Calculated properties

HSE06 run on CdBeSiO4 in I-4 finished: theoretical E_g^dir = 5.38 eV
HSE06 run on ScAlCO in R-3m finished: theoretical E_g^dir = 2.43 eV
HSE06 run on RbAuH2 in I4/mcm finished: theoretical E_g^dir = 3.21 eV
r2SCAN run on Ca2PtTe in Fm-3m finished: theoretical E_g^dir = 0.67 eV
HSE06 run on Tl2Bi2MgTe5 in P3m1 finished: theoretical E_g^dir = 1.03 eV
HSE06 run on Cu2ZnHfTe4 in P-42m finished: theoretical E_g^dir = 2.33 eV
r2SCAN run on Li5GeN3 in C2221 finished: theoretical E_g^dir = 3.28 eV
HSE06+D3 run on NaSnP in R3m finished: theoretical E_g^dir = 2.19 eV, ρ = 3.94 g/cm^3
r2SCANh run on YHS in P-6m2 finished: theoretical E_g^dir = 3.16 eV, ρ = 4.46 g/cm^3, energy relative to competing phases = -81 meV atom⁻¹
HSEsol run on Cs3TlAt2I2 in Fm-3m finished: theoretical E_g^dir = 3.24 eV, theoretical band-gap energy (incl. SOC) = 1.97 eV, ρ = 5.87 g/cm^3, energy relative to competing phases = 33 meV atom⁻¹
r2SCAN+rVV10 run on SrBiO2Cl in P4/mmm finished: theoretical E_g^dir = 2.58 eV [measured: SrBiO2Cl (Cmcm): band gap 3.5 eV (powder)]
HSE06+D3 run on ZrSeS2 in Pm finished: theoretical E_g^dir = 1.43 eV, ρ = 4.74 g/cm^3, energy relative to competing phases = 11 meV atom⁻¹